Calculated properties

With r2SCAN, we obtain for high-temperature V3O5 a magnetisation of 0.72 T and a spin polarisation at Fermi level of 100 %.
With r2SCAN, we obtain for Mn3Fe4 (I4/mmm) a magnetisation of 0.50 T and a spin polarisation at Fermi level of 3 %.
With r2SCAN, we obtain for MgHf5Co6 (Immm) a magnetisation of 0.26 T and a spin polarisation at Fermi level of 69 %.
With r2SCAN, we obtain for Y3Fe2Co6Ni (#166) a magnetisation of 0.86 T and a spin polarisation at Fermi level of -36 %.
With r2SCAN, we obtain for Sc6CuP2 (#189) a magnetisation of 0.37 T and a spin polarisation at Fermi level of 57 %.
Calculations on SrFeO3 (C2/m) with r²SCAN+U yield a magnetisation of 0.066 T and a spin polarisation at Fermi level of 98 %. In experiments on SrFeO3 (Pm-3m), the saturation moment per atom is 0.7 μB (in a saturating field, 4 K, pulsed-field magnetization along [111]).
Calculations on RbVF4·2H2O (C2/c) with r²SCAN+U yield a magnetisation of 0.17 T.
With r2SCAN, we obtain for CeEuV2O8 (#119) a magnetisation of 0.47 T and a spin polarisation at Fermi level of 100 %.
With r²SCAN+rVV10, we obtain for Sr6Sb2PSe (#14) a magnetisation of 0.032 T and a spin polarisation at Fermi level of 96 %.
With r²SCAN+rVV10, we obtain for VSe2 (#12) a magnetisation of 0.21 T and a spin polarisation at Fermi level of 79 %.
Calculations on Sc4Ag (#12) with r2SCAN yield a magnetisation of 0.041 T and a spin polarisation at Fermi level of -6 %.
With r2SCAN, we obtain for CaYNi10 (Pmmm) a magnetisation of 0.32 T and a spin polarisation at Fermi level of -60 %.
Calculations on BiMo2O7(O3) (P21/m) with r²SCAN+rVV10 yield a magnetisation of 0.064 T.
Calculations on Ce3BiO4Cl4 (#25) with r²SCAN+U yield a magnetisation of 0.15 T.
With r2SCAN, we obtain for W2Fe3Co (#194) a magnetisation of 1.44 T and a spin polarisation at Fermi level of -28 %.
Calculations on Ti2Co7 (#69) with r2SCAN yield a magnetisation of 1.02 T and a spin polarisation at Fermi level of -47 %.
With r2SCAN, we obtain for BaSrEuBiO6 (P-1) a magnetisation of 0.44 T.
Calculations on TiNi14Cu (#123) with r2SCAN yield a magnetisation of 0.54 T and a spin polarisation at Fermi level of -72 %.
Calculations on Sc3TiCo8 (#160) with r2SCAN yield a magnetisation of 0.58 T and a spin polarisation at Fermi level of -45 %.
Calculations on LaEu3Si4 (#25) with r2SCAN yield a magnetisation of 1.29 T and a spin polarisation at Fermi level of 72 %.
Calculations on Y4Mg (#139) with r2SCAN yield a magnetisation of 0.090 T and a spin polarisation at Fermi level of 14 %.
Calculations on Na2MgIrO4 (P2/m) with r2SCAN yield a magnetisation of 0.14 T and a spin polarisation at Fermi level of -100 %.
Calculations on V2Co21B6 (#225) with r2SCAN yield a magnetisation of 1.04 T and a spin polarisation at Fermi level of -33 %.
Calculations on Mn3O4F2 (#14) with r²SCAN+U yield a magnetisation of 1.38 T and a spin polarisation at Fermi level of 100 %.